At the r2SCAN level, YFe2B2 (I4/mmm) (remark: the magnetic order is undecided) shows a net magnetic moment μ of 0.59 Bohr magnetons per atom.
At the PBEsol level, tetragonal zircon BiVO4 (I4_1/amd) ([001] axis strained uniaxially by +1.5%) shows a volume of 14.3 A^3/atom. In experiments on unstrained BiVO4 (I41/amd), the volume is 14.63 Å³/atom (diffraction).
At the r2SCAN level, Cd2UOsO8 (Cmmm) shows an average Cd Bader charge of 1.41 e, an average U Bader charge of 2.99 e, an average Os Bader charge of 2.54 e and an average O Bader charge of -1.04 e.
At the r²SCAN with spin–orbit coupling level, K2MnAuBr6 (I4/m) shows a magnetization due to electron spin of 0.16 T.
At the r²SCAN+rVV10 level, half-Heusler LiAlGe (110) on zinc-blende AlSb (110) shows a separation work of 1.65 J/m2, a minimum atom–atom distance between film and substrate of 2.53 Å and an interface dipole of -0.453 eV.
At the r²SCAN+rVV10 level, monoclinic Pd7Se2 (001) on tetragonal SrGa4 (101) shows a separation work of 3.06 J/m2, a minimum atom–atom distance between film and substrate of 2.40 Å and a work function of Pd7Se2 minus that of SrGa4 of 0.40 eV.
According to r²SCAN+rVV10 with HSE06 band edges, Fd-3m La2Zr2O7(110) on Pm-3m K3AuO(110) has a valence-band edge of La2Zr2O7 above that of K3AuO of -2.97 eV and a conduction-band edge of La2Zr2O7 above that of K3AuO of 1.17 eV.
At the r²SCAN with spin–orbit coupling level, Co2Ni8Zn (C2/m) shows a Co orbital magnetic moment (spin quantization axis along b) of 0.071 μB.
According to r2SCAN, ScMnCo4Al2 (R-3m) has a density of 6.64 g/cc, an E_hull (compound itself excluded from the hull) of 37 meV per atom, a crystal binding energy relative to isolated atoms of 4.53 eV per atom and a DOS at E_F of 0.32 per eV per atom.
At the vdW-DF2 level, Hf3VN (C2/m) (remark: doubtful: it includes the strain energy of another functional's geometry) shows a ΔE_f of -0.60 eV per atom.
At the BEEF-vdW level, Ti3PdPt2In3 (P-6) shows a DOS within ~0.4 eV of E_F of 0.709 states/eV per atom, a DOS spin polarization near E_F of 13.40 % and a maximum local spin moment of 0.404 μB.
At the r2SCAN level, cryolite-type Na3ScF6 (0 0 1) (NaF-terminated, with F beneath) shows a surface energy γ of 0.50 J/m2.
At the MACE-MPA-0 (machine-learned potential) level, SrNiRuGe2 (I-4m2) ((001) in-plane biaxial strain of +1.5%) shows a lowest zone-centre optic mode frequency (negative when imaginary) of 105.0 cm-1.
According to PBEsol, ordered Cd0.25Zn0.75Te (R3m) (uniaxial [11-20] strain of +4.5%, laterally clamped) (remark: doubtful) has an ε_∞ (isotropic average) of 9.383 and a static refractive index n(0) averaged over directions of 3.063.
At the r2SCAN level, Ca2Ga2SiO6(OH)2 (I-42m) (remark: signs depend on the cell's orientation) shows a r63 (ionic) of 0.73 pm/V and a r41 (ionic) of 0.41 pm/V.
At the r²SCAN+rVV10 level, Y4As2Se3 (Immm) shows a ΔE_f of -2.01 eV per atom.
At the PBEsol level, ordered Ta0.5Nb0.5Ru2Rh (P4/mmm) shows a DOS within ~0.2 eV of E_F of 0.943 states/eV per atom, a Voigt–Reuss–Hill shear modulus of 150.7 GPa, an aggregate Young's modulus Y (VRH) of 386.8 GPa, a C11 of 535.2 GPa, a C12 of 126.0 GPa and a C13 of 234.0 GPa.
At the r2SCAN level, TaRh (P2_1/m) shows a ΔE_f of -0.50 eV per atom.
At the r²SCAN with spin–orbit coupling level, Y3BiO3 (C2/m) (remark: The undoped crystal's own electrons and holes change the coefficient by 10 μV/K or more up to 10¹⁹ per cm³ at 600 K and up to 10¹⁹ at 900 K, and the second set's often at heavier doping and lower temperature too. Those values hang on the gap, and on giving electrons and holes the same relaxation time. r2SCAN usually makes a gap too narrow. HSE06 gives these bands a gap of 0.70 eV) shows a σ_3/τ (undoped, 300 K) of 0.00018 ×10¹⁸ per Ω m s, a σ_3/τ (undoped, 600 K) of 0.033 ×10¹⁸ per Ω m s and a σ_3/τ (undoped, 900 K) of 0.20 ×10¹⁸ per Ω m s.
According to r2SCAN, osmium substituting for indium (Os_{In}) in a-O-In-Ga-Zn (14.3 at.% In, 14.3 at.% Ga and 14.3 at.% Zn, balance O) (site-to-site average) (remark: the same calculation in HSE06 failed its lab check; a learned potential made the glass) has a (+3/+2) thermodynamic transition level above the valence band edge of 0.31 eV, a (+2/+1) thermodynamic transition level above the valence band edge of 1.36 eV, a (+1/0) thermodynamic transition level above the valence band edge of 2.22 eV and a (+1/-1) thermodynamic transition level above the valence band edge of 2.47 eV.
At the HSEsol level, BaS (P63/mmc) shows a calculated electronic band gap of 2.73 eV. Experiment gives BaS (Fm-3m) an optical gap of 3.88 eV (at an unstated temperature).
According to r²SCAN+U+rVV10, NaPb2CrCl8 (P2/m) has a separation of the two highest valence bands in the VBM spin channel of 0.15 eV.
According to r²SCANh, lime (CaO) has an isotropic shear modulus of 83.5 GPa, an E (polycrystalline average) of 203 GPa, an isotropic Poisson ratio ν of 0.216, a C11 of 236 GPa, a C12 of 60.7 GPa and a C13 of 60.7 GPa. When it is measured, the shear modulus is 81.2 GPa (lime, 298 K), the Young's modulus is 200 GPa (ceramic), the Poisson's ratio is 0.21 (isotropic average of measured elastic constants), the C11 is 226.2 GPa (B1, single crystal, 295 K) and the C12 is 59 GPa (NaCl type, single crystal, 298 K, adiabatic).
According to r2SCAN, LiZr(CO3)(PO4) (P21) has a b-axis hole effective mass of 12 m₀ and a hole effective mass along the a axis of 15 m₀.
According to r²SCAN+U, CsVF4 (P2/c) has a mean vibrational wavenumber of the Cs sublattice of 64 cm-1, a mean vibrational wavenumber of the V sublattice of 322 cm-1 and a mean vibrational wavenumber of the F sublattice of 278 cm-1.
At the r2SCAN level, ordered In0.2Ga0.8P0.2As0.8 (R3m) (at 1 gigapascals) shows a volume of 23.0 A^3/atom.
According to r2SCAN, a neutral niobium vacancy (V_{Nb}) in LaNbO3(TeO3) (P-1) (2i site at (0.32, 0.04, 0.8), Nb-rich conditions) has an unrelaxed defect formation energy of 18.88 eV and a change in total magnetization of 1 μB.
According to r²SCAN shifted to the HSE06 gap, CsK2MnH6 (I4/mmm) has an ordinary-ray index of refraction at a wavelength of 589 nm of 1.84 and a refractive index for 589 nm light polarised parallel to the c-axis of 1.86.
At the r2SCAN level, Ta3Nb2Mo2 (R-3m) shows a Ta 5d partial density of states at the Fermi level per eV per Ta atom of 0.95, a Nb 4d partial density of states at the Fermi level per eV per Nb atom of 0.80 and a Mo 4d partial density of states at the Fermi level per eV per Mo atom of 0.66.
At the r2SCAN level, Ba2Ir2Sn2N (C2/m) shows an average Ba Bader charge of 1.32 e, an average Ir Bader charge of -0.83 e, an average Sn Bader charge of 0.09 e and an average N Bader charge of -1.14 e.
According to r2SCAN, RhPdPt2 (P4/mmm) has a reflectance at 450 nm of 72 %, a reflectance at 550 nm of 76 %, a reflectance at 633 nm of 76 % and a reflectance at 650 nm of 76 %.
At the r²SCAN+rVV10 with HSE06 band edges level, P63/mmc SrAgP(0001) on Fm-3m CaF2(111) shows a valence-band edge of SrAgP above that of CaF2 of 8.70 eV and a conduction-band edge of SrAgP above that of CaF2 of 0.15 eV.